DFT results

Task: estimate the r²SCAN result for orthorhombic AgCsSiAs2 (Cmme, No. 67).
Answer: theoretical band gap 0.90 eV

Q: What does r²SCAN give for Sc2ZrCl4 (Cm)?
A: The theoretical band gap is 0.45 eV.

Task: estimate the HSE result for trigonal AuCuLu2Se4 (P3m1, No. 156).
Answer: theoretical band gap 1.84 eV

When unstrained Mo2N (phase not stated) is measured, the band gap is 0 eV (a metal, no gap).
Q: What does WC give for tetragonal Mo2N (P42/mnm, No. 136) (lattice fixed to that of Ti2N)?
A: The theoretical band gap is 0.00 eV.

As measured, CdCsCl3 (P63/mmc) has an optical gap of 4.75 eV (optical absorption).
Task: estimate the PBE0 result for cubic CdCsCl3 (Pm-3m, No. 221).
Answer: theoretical band gap 3.51 eV

Measurements on PbSe (cubic, Fm-3m) at ambient pressure find a band gap of 0.28 eV (direct).
Q: What does GW (G0W0 from PBE) give for rock-salt PbSe (Fm-3m) (at 2 GPa)?
A: The theoretical band gap is 0.21 eV.

When bulk SnO2 (rutile, P42/mnm) is measured, the band gap is 3.5 eV.
Q: What does PBE0@PBE give for the (100) rutile SnO2 surface (11.9 Å thick)?
A: The theoretical band gap is 3.71 eV.

Q: What does HSE give for LuMoN3 (Pna21)?
A: The theoretical band gap is 1.99 eV.

Task: estimate the GW (G0W0 from r2SCAN) result for rhombohedral BiSbTeS2 (R3m, No. 160) (start: r²SCAN).
Answer: theoretical band gap 1.14 eV

Q: What does HSE give for tetragonal MgKP (P4/nmm, No. 129)?
A: The theoretical band gap is 2.58 eV.

Q: What does HSE give for monoclinic B4P4N4Se3 (C2/m, No. 12)?
A: The theoretical band gap is 2.76 eV.

Task: estimate the GGA-PBEsol result for hexagonal GaTi6Sb (P-6m2, No. 187) (at a pressure of 5 GPa).
Answer: theoretical band gap 0.00 eV

Task: estimate the r²SCAN result for cubic Al4Rh3Ru (Im-3m, No. 229).
Answer: theoretical band gap 0.00 eV

Q: What does GGA-PBEsol give for MnCo4Ni3 (P-4m2) (+2% uniaxial strain along [001])?
A: The theoretical band gap is 0.00 eV.

Task: estimate the r2SCAN+rVV10 result for monoclinic Al4CaO7 (C2/c, No. 15).
Answer: theoretical band gap 4.73 eV

Task: estimate the HSE result for hexagonal MgKBr3 (P63/mmc, No. 194).
Answer: theoretical band gap 5.07 eV